Simulation summary

| Formula | Symmetry | System | Theory | Remark | Cell volume per atom [A^3/atom] | expt. |
|---|---|---|---|---|---|---|
| lanthanum borate | Pnma | - | r2SCAN | - | 12.4 | volume = 12.52 Å³/atom (diffraction) |
| CaGaN | P4_2/mmc | - | PET-OMAD-S (machine-learned potential) | - | 16.5 | CaGaN (P4/nmm): volume = 16.05 Å³/atom (diffraction) |
| triclinic silver dimolybdate | - | -1% (100) biaxial strain | HSE06 | - | 14.2 | unstrained Ag2Mo2O7 (P-1): volume = 13.36 Å³/atom (diffraction) |
| Bi4O7 | P-1 | - | r²SCAN+rVV10 | - | 15.4 | volume = 15.47 Å³/atom (diffraction) |
| SbAsTeSe2 | Cm | - | r²SCAN+D3(BJ) | - | 27.9 | - |
| Y2IrPdSi4 | Amm2 | - | r2SCAN | - | 17.9 | - |
| Ba2AuP | R-3m | - | r²SCAN+rVV10 | - | 35.8 | - |
| Sc2FeCo3 | R-3m | +1.6% (0001) biaxial strain | r2SCAN | doubtful | 14.2 | - |